r2SCAN predicts that TiNi9Zn2 (P4/mmm) has a Ti local moment of -0.16 μ_B.

Measurements on MnPdSb (F-43m) find an ordered moment of 3.95 μB (for Mn, XMCD sum rules). r2SCAN predicts that half-Heusler MnPdSb (F-43m) has a Mn local moment of 4.18 μ_B, a Pd local moment of 0.07 μ_B and a Sb local moment of -0.09 μ_B.

r2SCAN gives Fr4TcO5 (I4, #79) a Tc local moment of 0.44 μ_B.

r2SCAN gives Li3IrF7 (Cm, #8) an Ir local moment of 0.51 μ_B.